Simulation summary

Mg4P2Se [P4/mmm]; PBEsol; average DOS within approximately ±0.4 eV of the Fermi level: 0.383 states/eV per atom
Ta6NbC7 [R-3m], Si substituting for C (site 4 of 4), 4.76% Si; r2SCAN; average DOS within approximately ±0.4 eV of the Fermi level: 0.318 states/eV per atom
Ti2NbAl8 [Cm]; PBEsol; average DOS within approximately ±0.4 eV of the Fermi level: 0.458 states/eV per atom
SrMn2As2 [P-3m1], Ge substituting for As, 1 in 12; r2SCAN (remark: not the ground state); average DOS within approximately ±0.4 eV of the Fermi level: 0.735 states/eV per atom; spin polarization P close to the Fermi level: -33.32 %; total spin magnetic moment of the cell: 39.38 μ_B; largest atomic spin magnetic moment: 3.636 μ_B
BeAl2Rh3 [P-3m1]; LAK; average DOS within approximately ±0.4 eV of the Fermi level: 0.180 states/eV per atom
fcc metallic rhodium; PBEsol; average DOS within approximately ±0.4 eV of the Fermi level: 1.348 states/eV per atom; modulus of rigidity (Hill average): 174.5 GPa; VRH Young's modulus: 437.8 GPa; stiffness matrix element C11: 473.1 GPa; stiffness matrix element C12: 209.0 GPa; stiffness matrix element C44: 210.4 GPa; vs observed: shear modulus 154.2 GPa (single crystal, Voigt average of elastic constants measured at room temperature), Young's modulus 378.54 GPa, C11 413 GPa (fcc, 300 K), C12 194 GPa (fcc, 300 K), C44 184.1 GPa (single crystal, 300 K)
Ta2BP [R-3m], neutral tantalum vacancy, supercell of 28 atoms; PBEsol; average DOS within approximately ±0.4 eV of the Fermi level: 0.385 states/eV per atom
Sc2SeS [P4/mmm]; optB88-vdW; average DOS within approximately ±0.4 eV of the Fermi level: 0.544 states/eV per atom